Calculated properties

CdCaN [P4/nmm, No. 129] by PBEsol, harmonic, at constant volume => vibrational heat capacity at 298 K from PBEsol harmonic phonon calculations 66.0 J/(mol K)
CsFrTe [P-62m, No. 189] by r2SCAN+rVV10, harmonic => first phonon band gap edge ratio from r2SCAN (upper/lower, 1 when there is no gap) 1, r2SCAN ZPE 9.6 meV per atom, phonon entropy at 298 K calculated with r2SCAN 188.1 J/(mol K)
Rb3TaO8 [I-42m] by PBEsol => lowest zone-center optical phonon frequency (negative if imaginary) 31.84 1/cm, coefficient of linear expansion at 300 K averaged over the three principal axes 37.25 10⁻⁶/K, Grüneisen parameter at 300 K 1.703, isobaric heat capacity at 300 K 254.5 J/(mol K), entropy at 298.15 K 347.9 J/(mol K)
Rh4Y13Sb9Te4 [R3, No. 146] by a learned potential, harmonic, at constant volume, on a structure that the potential relaxed and DFT didn't => harmonic phonon heat capacity at 298 K calculated with a machine-learned potential 723 J/(mol K)
defect chalcopyrite zinc aluminum telluride (ZnAl2Te4) by PET-OMAD-S (machine-learned potential) => coefficient of linear expansion at 300 K averaged over the three principal axes 9.408 10⁻⁶/K, Grüneisen parameter at 300 K 0.703, isobaric heat capacity at 300 K 164.99 J/(mol K), entropy at 298.15 K 273.49 J/(mol K)
Ga5Ni [I4/mcm, No. 140] by r2SCAN, quasi-harmonic to first order, at constant pressure, with the electrons' part, if any => heat capacity at constant pressure at 300 K (r2SCAN) 149.4 J/(mol K)
B3As2Sb [I-4m2, No. 119] by PET-OMAD-S (machine-learned potential) => lowest zone-center optical phonon frequency (negative if imaginary) 122.3 1/cm, coefficient of linear expansion at 300 K averaged over the three principal axes 4.061 10⁻⁶/K, in-plane (⊥ c) coefficient of linear thermal expansion at 300 K 3.233 10⁻⁶/K, linear thermal expansivity along c at 300 K 5.717 10⁻⁶/K, Grüneisen parameter at 300 K 0.734, isobaric heat capacity at 300 K 108.06 J/(mol K)
NaCl-type scandium monoselenide (ScSe) by PBE => coefficient of linear expansion at 300 K averaged over the three principal axes 16.61 10⁻⁶/K, Grüneisen parameter at 300 K 2.102, isobaric heat capacity at 300 K 49.92 J/(mol K), entropy at 298.15 K 72.84 J/(mol K)
In3CsO5 [Pnma, No. 62] by PET-MAD, by thermodynamic integration => m.p. (universal ML force field) 1743 K, heat of fusion by a universal potential 144.9 kJ/mol, solid-to-liquid volume change predicted by a foundation-model potential 14.0 %
γ-MoC [P-6m2], at 5 GPa by PET-OMAD-S (machine-learned potential) => entropy at 298.15 K 27.40 J/(mol K) [measured: MoC (phase not stated) at ambient pressure: standard entropy 8.2 cal/(mol K) (298 K)]
AuNdSb2 [P4/nmm, No. 129] by PBEsol, harmonic => vibrational entropy at 298 K (PBEsol) 186.4 J/(mol K), PBEsol frequency of the softest cell-doubling mode (negative values denote imaginary modes) 26 1/cm, PBEsol maximum zone-center phonon frequency without the nonanalytic term 158 1/cm, average phonon wavenumber in GGA-PBEsol 96 1/cm, PBEsol zero-point energy 17.9 meV per atom, ω_upper/ω_lower for the first phonon band gap (PBEsol, 1 if none) 1
Y2BP7O22 [R3c] by a learned potential, harmonic, at constant volume, on a structure that the potential relaxed and DFT didn't => harmonic phonon heat capacity at 298 K calculated with a machine-learned potential 483 J/(mol K)
copper aluminum ditelluride (CuAlTe2) [I-42d, No. 122] by PET-OMAD-S (machine-learned potential) => lowest zone-center optical phonon frequency (negative if imaginary) 48.55 1/cm, coefficient of linear expansion at 300 K averaged over the three principal axes 6.844 10⁻⁶/K, Grüneisen parameter at 300 K 0.800, isobaric heat capacity at 300 K 94.28 J/(mol K), entropy at 298.15 K 153.96 J/(mol K) [measured: linear thermal expansion coefficient 9.13 10⁻⁶/K (chalcopyrite, powder, 298 K, average over directions, (2a+c)/3, X-ray diffraction)]
Bi3PbMg2Rb3 [Pmmn, No. 59] by a learned potential, harmonic, on a structure that the potential relaxed and DFT didn't => first phononic band gap edge ratio from a machine-learned interatomic potential (upper/lower, 1 when there is no gap) 1.39, zero-point energy from a machine-learned potential 16.5 meV per atom, vibrational entropy at 298 K from a machine-learning potential 458.1 J/(mol K)
ordered Sc0.5Al0.5N [P4/mmm, No. 123] by LDA => coefficient of linear expansion at 300 K averaged over the three principal axes 10.43 10⁻⁶/K, Grüneisen parameter at 300 K 2.419, isobaric heat capacity at 300 K 37.34 J/(mol K), entropy at 298.15 K 29.94 J/(mol K)
scheelite-type SrMoO4 [I41/a] by PBEsol => coefficient of linear expansion at 300 K averaged over the three principal axes 12.54 10⁻⁶/K, Grüneisen parameter at 300 K 1.218, isobaric heat capacity at 300 K 116.70 J/(mol K), entropy at 298.15 K 136.08 J/(mol K) [measured: linear thermal expansion coefficient 11.5 10⁻⁶/K (powder, 298 to 1273 K, high-temperature X-ray diffraction), Grüneisen parameter 0.995 (298 K, Hill average from single-crystal elastic constants, ultrasonic pulse), heat capacity 117.1 J/(mol K) (298 K), standard entropy 128.9 J/(mol K) (tetragonal, 298 K)]
CuTmO3 [R3c, No. 161] by PBEsol, harmonic, at constant volume => vibrational heat capacity at 298 K from PBEsol harmonic phonon calculations 100.5 J/(mol K)
Al3P2As [P3m1] by PET-OMAD-S (machine-learned potential) => lowest zone-center optical phonon frequency (negative if imaginary) 72.20 1/cm, coefficient of linear expansion at 300 K averaged over the three principal axes 3.024 10⁻⁶/K, in-plane (⊥ c) coefficient of linear thermal expansion at 300 K 4.051 10⁻⁶/K, linear thermal expansivity along c at 300 K 0.968 10⁻⁶/K, Grüneisen parameter at 300 K 0.425, isobaric heat capacity at 300 K 127.50 J/(mol K)
3R-calcium disilicide (CaSi2) by PET-OMAD-S (machine-learned potential) => lowest zone-center optical phonon frequency (negative if imaginary) 168.9 1/cm, coefficient of linear expansion at 300 K averaged over the three principal axes 9.152 10⁻⁶/K, in-plane (⊥ c) coefficient of linear thermal expansion at 300 K 5.944 10⁻⁶/K, linear thermal expansivity along c at 300 K 15.57 10⁻⁶/K, Grüneisen parameter at 300 K 1.018, isobaric heat capacity at 300 K 66.75 J/(mol K)
Al2SbP [R-3m] by PBEsol => entropy at 298.15 K 129.80 J/(mol K)
RbLi6Se3 [P-3m1] by PET-MAD, harmonic (on a structure that the potential relaxed and DFT didn't) => first phononic band gap edge ratio from a machine-learned interatomic potential (upper/lower, 1 when there is no gap) 1.16, zero-point energy from a machine-learned potential 41.7 meV per atom, vibrational entropy at 298 K from a machine-learning potential 298 J/(mol K), harmonic phonon heat capacity at 298 K calculated with a machine-learned potential 222 J/(mol K)
Mg4Ba2Sb3As [Cm, No. 8] by PET-OMAD-S (machine-learned potential) => coefficient of linear expansion at 300 K averaged over the three principal axes 14.09 10⁻⁶/K, Grüneisen parameter at 300 K 1.258, isobaric heat capacity at 300 K 242.0 J/(mol K), entropy at 298.15 K 386.7 J/(mol K)
Zn3Ho [Pnma, No. 62] by PBEsol, quasi-harmonic to first order, at constant pressure, with the electrons' part, if any => heat capacity at constant pressure at 300 K by PBEsol 100.0 J/(mol K)
dizirconium silicide (Zr2Si) [I4/mcm, No. 140] by r2SCAN, harmonic, at constant volume => lattice specific heat at 298 K in the harmonic approximation (r2SCAN) 68.1 J/(mol K)
ordered In0.75Al0.25As [P-4m2, No. 115] by PET-OMAD-S (machine-learned potential) => lowest zone-center optical phonon frequency (negative if imaginary) 44.71 1/cm, coefficient of linear expansion at 300 K averaged over the three principal axes 6.395 10⁻⁶/K, Grüneisen parameter at 300 K 0.731, isobaric heat capacity at 300 K 47.10 J/(mol K), entropy at 298.15 K 73.54 J/(mol K)
D022 titanium trialuminide (TiAl3), under an applied pressure of 1.5 GPa by PET-OMAD-S (machine-learned potential) => lowest zone-center optical phonon frequency (negative if imaginary) 205.3 1/cm, coefficient of linear expansion at 300 K averaged over the three principal axes 12.18 10⁻⁶/K, in-plane (⊥ c) coefficient of linear thermal expansion at 300 K 11.47 10⁻⁶/K, linear thermal expansivity along c at 300 K 13.60 10⁻⁶/K, Grüneisen parameter at 300 K 1.656, isobaric heat capacity at 300 K 89.24 J/(mol K) [measured: TiAl3 (I4/mmm) at ambient pressure: linear thermal expansion coefficient 13.5 10⁻⁶/K, linear thermal expansion coefficient 14 10⁻⁶/K; TiAl3 (I4/mmm) at ambient pressure: linear thermal expansion coefficient 10.65 10⁻⁶/K (293 to 1143 K), heat capacity 98.38 J/(mol K) (298 K)]
AlNaSi [P4/nmm, No. 129], under an applied pressure of 2 GPa by PET-OMAD-S (machine-learned potential) => lowest zone-center optical phonon frequency (negative if imaginary) 133.6 1/cm, coefficient of linear expansion at 300 K averaged over the three principal axes 19.51 10⁻⁶/K, in-plane (⊥ c) coefficient of linear thermal expansion at 300 K 15.26 10⁻⁶/K, linear thermal expansivity along c at 300 K 28.01 10⁻⁶/K, Grüneisen parameter at 300 K 1.455, isobaric heat capacity at 300 K 69.15 J/(mol K)
BeKH3 [R3m, No. 160] by r2SCAN, harmonic => first phonon band gap edge ratio from r2SCAN (upper/lower, 1 when there is no gap) 1.24, r2SCAN ZPE 127.6 meV per atom, phonon entropy at 298 K calculated with r2SCAN 87.0 J/(mol K), lattice specific heat at 298 K in the harmonic approximation (r2SCAN) 72.0 J/(mol K)
ZnBe2Ni3 [P4/mmm, No. 123] by PBEsol, harmonic => ω_upper/ω_lower for the first phonon band gap (PBEsol, 1 if none) 1.76, PBEsol zero-point energy 54.7 meV per atom, vibrational entropy at 298 K (PBEsol) 131.4 J/(mol K)
Cs2Mo3As3 [P-6m2] by a learned potential, quasi-harmonic to first order, at constant pressure, on a structure that the potential relaxed and DFT didn't => C_p at 300 K (MLIP) 193.6 J/(mol K)
PtNa2Te [Cmcm, No. 63], element: Na by PET-OMAD, harmonic (on a structure that the potential relaxed and DFT didn't) => first phononic band gap edge ratio from a machine-learned interatomic potential (upper/lower, 1 when there is no gap) 1.1, zero-point energy from a machine-learned potential 22.5 meV per atom, vibrational entropy at 298 K from a machine-learning potential 168.8 J/(mol K), harmonic phonon heat capacity at 298 K calculated with a machine-learned potential 96.4 J/(mol K), Na-projected average phonon frequency ⟨ω⟩ (ML potential) 143 1/cm, rms displacement of Na along one axis at 298 K from a machine-learned potential 0.160 Å
Pb2Pd3S2 [I2_13, No. 199] by PBEsol, quasi-harmonic to first order, at constant pressure, with the electrons' part, if any => heat capacity at constant pressure at 300 K by PBEsol 170.1 J/(mol K)